{"formula": "cubic perovskite CsCdF3", "sg": "Pm-3m", "case": "-1% biaxial strain in the (001) plane", "xc": "DFT (PBEsol)", "remark": "without LO-TO splitting", "highest optical phonon frequency at Γ [1/cm]": 402}
{"formula": "rhombohedral Co4Si3P", "sg": "R3", "xc": "r2SCAN meta-GGA", "mass density [g/cm³]": 6.93, "energy relative to competing phases [meV per atom]": 120, "E_coh per atom [eV/atom]": 4.91, "total density of states (TDOS) at E_F [per eV per atom]": 0.50}
{"formula": "orthorhombic Ba2Y3Si2O8F5", "sg": "Pba2", "xc": "r2SCAN meta-GGA", "heat of formation [eV/atom]": -3.8}
{"formula": "orthorhombic Cs2TiS3", "sg": "Cmcm", "xc": "r2SCAN+rVV10", "static dielectric constant ε_0": 10}
{"formula": "Pd3Po2", "sg": "R32", "xc": "r2SCAN, from the optical spectrum", "Drude plasma energy ħω_p [eV]": 3.65}
{"formula": "tetragonal barium molybdate", "xc": "r2SCAN meta-GGA", "optical permittivity ε_opt": 3.38, "lowest Γ-point optical vibrational wavenumber [1/cm]": 77, "highest Γ-point phonon frequency including LO–TO splitting [1/cm]": 912}
{"formula": "O3-NaRhO2", "case": "(0001) in-plane biaxial strain of -3%", "lab value": "unstrained NaRhO2 (R-3m): volume = 10.75 Å³/atom (diffraction)", "xc": "WC", "atomic volume [Å3/atom]": 11}
{"formula": "rhombohedral Ti3B4N", "sg": "R-3m", "xc": "DFT (PBE)", "mass density [g/cm³]": 4.72, "energy relative to competing phases [meV per atom]": 49, "E_coh per atom [eV/atom]": 6.94, "total density of states (TDOS) at E_F [per eV per atom]": 0.41}
{"formula": "LiBiCl2Br2", "sg": "Cmmm", "case": "sheet, 2 layers", "xc": "PBEsol+D3(BJ)", "cleavage energy [J m-2]": 0.4}
{"formula": "triclinic Rh5CdZnIn37", "sg": "P1", "xc": "r2SCAN meta-GGA", "atomic volume [Å3/atom]": 24}
{"formula": "Be", "sg": "P63/mmc", "case": "at 10 GPa", "lab value": "Be (P63/mmc) at ambient pressure: volume = 8.11 Å³/atom (diffraction)", "xc": "r2SCAN meta-GGA", "atomic volume [Å3/atom]": 7}
{"formula": "quartz (silica)", "sg": "P3121", "case": "(0001) in-plane biaxial strain of -0.5%", "lab value": "unstrained SiO2 (P42/mnm): optical gap = 8.75 eV (single crystal, 290 K, optical absorption threshold)", "xc": "DFT (PBEsol)", "computed min. direct gap [eV]": 6.007}